First-principles data

According to r2SCAN+rVV10, C4H4CdN10 (Pbcn, no. 60) has an EFG Vzz (Cd) of 10.9 ×10²¹ V/m² and an asymmetry parameter of the electric field gradient at Cd of 0.07.
According to DFT-r2SCAN, YbGa4Ge2 (I4cm) has a volume-specific absorption cross-section σ_abs/V of a small sphere in H₂O (400–700 nm) of 9.2 μm²/μm³ and a volume-specific absorption cross-section σ_abs/V of a small sphere in H₂O (700–1350 nm) of 3.1 μm²/μm³.
According to r2SCAN with HSE06 band edges, a Cl-on-S substitution in RhSnS (P2_1/c, no. 14) (growth conditions most conducive to defect formation) (remark: further charges may be stable) has an E_form at the VBM (q = +1) of 0.97 eV and an E_form at the VBM (q = 0) of 1.19 eV.
According to DFT-PBEsol, Zr2Ni2Sn (P4/mbm, no. 127) (compare: mixture) has a PBEsol equilibrium volume of 16.70 A^3/atom and an energy of formation ΔEf (GGA-PBEsol) of -0.624 eV per atom. In the lab, it shows a volume of 17.05 Å³/atom (diffraction).
According to DFT-r2SCAN, Ta3N4 (I4/mmm) has a magnetic moment per atom of 0.00 μ_B/atom.
At the r2SCAN+rVV10 level, fluorite CaF2 (111) covered by trigonal Er2O2Se (0001) shows a work of separation (WoS) of 1.80 J m⁻², a shortest interatomic distance across the interface of 2.23 angstrom and an interfacial dipole shift of 0.19 eV.
According to DFT-r2SCAN, Rb8Li8Mg7TiO16 (P1, no. 1) has an E_form of -2.08 eV per atom.
At the r2SCAN+rVV10 level, amorphous La63Nb37 oxide (remark: a learned potential made the glass; this method failed its lab check; its conductivities tend to be low) shows a 600 K thermal conductivity by the Allen-Feldman (AF) method of 0.807 W/m-K.
According to r2SCAN+rVV10 with HSE06 band edges, a N-on-S substitution in Sb2AsS2 (C2/m, no. 12) (most favourable growth environment for this defect, position 4i, (x, y, z) = (0.4, 0, 0.07)) has a ΔHf (EF = E_VBM + Eg/2) of 1.94 eV.
According to r2SCAN with spin–orbit coupling, BaGeS3 (P2_1/c, no. 14) has a valence-band spin splitting Δv of 0.00 meV, a linear-in-k valence-band spin-splitting parameter of 0.00 eV Å, a conduction-electron spin splitting of 0.00 meV and a k-linear conduction-band spin-splitting coefficient of 0.00 eV Å.
According to OFR2, Bi4Sb3Se (Pm, no. 6) has a calculated energy gap of 0.00 eV.
According to r2SCAN+U, Sr2CoPtO6 (P2_1/c, no. 14) has an EFG Vzz (Sr) of 4.50 ×10²¹ V/m², an asymmetry parameter of the electric field gradient at Sr of 0.64, a magnitude of e²qQ/h at the Sr site of 33.2 MHz, a highest-frequency Sr NQR line of 5.34 MHz, an EFG Vzz (Co) of 14.5 ×10²¹ V/m² and an asymmetry parameter of the electric field gradient at Co of 0.10.
At the DFT-HSE06 level, Al5N2PAs2 (R3m) shows a calculated energy gap of 0.00 eV.
At the DFT-r2SCAN level, EuSbO4 (P21/c) shows a single-crystal elastic constant C11 of 222 GPa, a single-crystal elastic constant C12 of 96.4 GPa, a single-crystal elastic constant C13 of 86.6 GPa, a single-crystal elastic constant C22 of 295 GPa, a single-crystal elastic constant C23 of 109 GPa and a single-crystal elastic constant C33 of 305 GPa.
At the DFT-PBEsol level, NbNi5 (Cmmm, no. 65) shows a lowest Γ-point phonon frequency excluding acoustic modes (imaginary reported as negative) of 163.3 cm⁻¹.
According to DFT-r2SCAN, C on Si's site next to O on N's site in beta-Si3N4 (P63/m) has a (0/+) charge transition level above the VBM of 2.58 eV, a (-/0) charge transition level above the VBM of 3.31 eV and a (2-/-) charge transition level above the VBM of 3.86 eV.
According to revTPSS, ZrTaNb2 (Fm-3m, no. 225) has a mean atomic volume of 18.8 A^3/atom.
At the DFT-HSE06 level, NiTe2O5 (Pnma) shows a calculated Eg (direct) of 3.86 eV and a calculated SOC-corrected band gap of 3.80 eV.
At the full matrix elements in PBEsol, on HSE06's bands level, Ge3SiO8 (Immm) (carriers: electrons) shows an electron mobility calculated with full electron–phonon matrix elements of 360 cm2/V·s.
According to DFT-r2SCAN, AuSc6Se3S2 (C2/m, no. 12) (remark: metallic, and in good metals electrons carry most of the heat) has a bulk/shear modulus ratio of 1.73, a P-wave velocity VP of 5.32 km/s, a shear wave velocity of 3.04 km/s, an average sound speed v_avg of 3.38 km/s, a Debye temp. of 372 K and a κL,min of 0.87 W/m-K.
According to DFT-r2SCAN, Sc8RuGa2 (C2/m) has an orbital-resolved DOS at EF for Sc 3d (eV⁻¹ per Sc atom) of 0.79, an orbital-resolved DOS at EF for Ru 4d (eV⁻¹ per Ru atom) of 0.15, an orbital-resolved DOS at EF for Ga 4s (eV⁻¹ per Ga atom) of 0.013 and an orbital-resolved DOS at EF for Ga 4p (eV⁻¹ per Ga atom) of 0.18.
According to r2SCAN+rVV10, a-ITZO (Zn:In:Sn = 48:39:13) (remark: a learned potential made the glass) has a high-frequency dielectric constant of 4.47 and an ε_static of 15.4.
According to r2SCAN+U, MnSb2O6Se (C2/c, no. 15) has a single-crystal elastic constant C11 of 102 GPa, a single-crystal elastic constant C12 of 33.6 GPa, a single-crystal elastic constant C13 of 17.5 GPa, a single-crystal elastic constant C22 of 90.9 GPa, a single-crystal elastic constant C23 of -5.7 GPa and a single-crystal elastic constant C33 of 63.3 GPa.
At the r2SCAN+rVV10 level, Cd5Te4S (P3m1, no. 156) shows an elastic shear modulus of 13 GPa and a Young's modulus of 36 GPa.